{"formula": "W2RhIr2B5", "sg": "Imm2", "xc": "r²SCAN", "E_form [eV per atom]": -0.38}
{"formula": "A15 IrV3", "xc": "r²SCAN", "E_form [eV per atom]": -0.57}
{"formula": "orthorhombic Cu3Si (tricopper silicide)", "sg": "Pmmn, #59", "xc": "PBEsol", "E_form [eV per atom]": -0.12, "experiment": "Cu3Si (phase not stated): formation enthalpy -13.6 kJ/mol, or -0.0352 eV/atom"}
{"formula": "rhombohedral BaK2MnO9Ru2", "sg": "R-3m, #166", "xc": "r2SCAN+U", "E_form [eV per atom]": -1.84}
{"formula": "rhombohedral sodium manganese iron hydride NaMnFeH7", "sg": "R3m, #160", "xc": "PBE", "E_form [eV per atom]": 0.05}
{"formula": "CsAlTiO4", "sg": "F-43m", "xc": "HSE06", "E_form [eV per atom]": -2.95}
{"formula": "CaHf7As8", "sg": "Fm-3m", "xc": "r²SCAN", "E_form [eV per atom]": -1.13}
{"formula": "tetragonal barium copper nickel phosphide BaCuNiP2", "sg": "I-4m2, #119", "xc": "MACE-MPA-0 (machine-learned potential)", "E_form [eV per atom]": -0.65}
{"formula": "K2PaF7", "sg": "C2/c", "xc": "r²SCAN", "E_form [eV per atom]": -3.77}
{"formula": "tetragonal lanthanum ruthenium germanide LaRuGe", "sg": "P4/nmm, #129", "xc": "r²SCAN", "E_form [eV per atom]": -0.74}
{"formula": "cubic Tc-Ir-Al compound TcIrAl2", "sg": "Fm-3m, #225", "xc": "r²SCAN", "E_form [eV per atom]": -0.70}
{"formula": "LiAlSiS4", "sg": "I-4", "xc": "PBEsol", "E_form [eV per atom]": -0.98}
{"formula": "rhombohedral Ca3WO6 (tricalcium tungstate)", "sg": "R-3c, #167", "xc": "r2SCAN+U", "E_form [eV per atom]": -3.01, "experiment": "Ca3WO6 (P21/c): formation enthalpy -2933 kJ/mol (298 K)"}
{"formula": "hexagonal Ta-V-Be compound TaVBe4", "sg": "P-6m2, #187", "xc": "r²SCAN", "E_form [eV per atom]": -0.24}
{"formula": "LiNi2VO4", "sg": "Cmmm", "xc": "r2SCAN+U", "E_form [eV per atom]": -1.84}
{"formula": "cubic potassium lithium iodide K3LiI4", "sg": "Pm-3m, #221", "xc": "PBEsol", "E_form [eV per atom]": -1.49}
{"formula": "Ti2CF2", "sg": "P-3m1", "xc": "PBEsol", "E_form [eV per atom]": -2.25}
{"formula": "tetragonal scandium hafnium titanium nitride ScHf2Ti5N8", "sg": "I4/mmm, #139", "xc": "PBEsol", "E_form [eV per atom]": -1.91}
{"formula": "hexagonal vanadium zirconium carbide VZrC2", "sg": "P-6m2, #187", "xc": "PBEsol", "E_form [eV per atom]": -0.32}
{"formula": "orthorhombic Mg-Hg-In compound MgHgIn", "sg": "Pnma, #62", "xc": "r²SCAN", "E_form [eV per atom]": -0.12}
{"formula": "rhombohedral francium cesium telluride Fr2CsTe2", "sg": "R-3m, #166", "xc": "r2SCAN+rVV10", "E_form [eV per atom]": -1.11}
{"formula": "tetragonal Cl2SeZn2", "sg": "P-4m2, #115", "xc": "r2SCAN+rVV10", "E_form [eV per atom]": -1.17}
{"formula": "rhombohedral rubidium yttrium bromide Rb3YBr6", "sg": "R3, #146", "xc": "r2SCAN0", "E_form [eV per atom]": -2.17}
{"formula": "LaAl", "sg": "Cmcm", "xc": "PBE", "E_form [eV per atom]": -0.35}
{"formula": "triclinic potassium beryllium oxide K2Be2O3", "sg": "P-1, #2", "xc": "r²SCAN", "E_form [eV per atom]": -2.25}
{"formula": "hexagonal Ti-Zn-Sn compound TiZnSn", "sg": "P63/mmc, #194", "case": "spin-restricted", "xc": "r²SCAN", "E_form [eV per atom]": -0.09}
{"formula": "orthorhombic lutetium cobalt boride LuCoB2", "sg": "Pnma, #62", "xc": "r²SCAN", "E_form [eV per atom]": -0.57}
{"formula": "tetragonal thallium osmium bromide Tl2OsBr6", "sg": "I4/mmm, #139", "xc": "r2SCAN+rVV10", "E_form [eV per atom]": -0.60}
{"formula": "rhombohedral magnesium bismuth iodide Mg2BiI", "sg": "R-3m, #166", "xc": "PBE", "E_form [eV per atom]": -0.44}
{"formula": "cubic potassium rhenium hydride K3ReH6", "sg": "Fm-3m, #225", "xc": "r2SCAN+rVV10", "E_form [eV per atom]": -0.14}
{"formula": "orthorhombic neodymium copper molybdenum oxide Nd4Cu3MoO12", "sg": "Pmn21, #31", "xc": "r²SCAN", "E_form [eV per atom]": -2.51}
{"formula": "tetragonal Sc-Ga compound Sc5Ga3", "sg": "I4/mcm, #140", "xc": "r²SCAN", "E_form [eV per atom]": -0.59, "experiment": "Sc5Ga3 (P63/mcm): formation enthalpy -475 kJ/mol (by high-temperature direct synthesis calorimetry)"}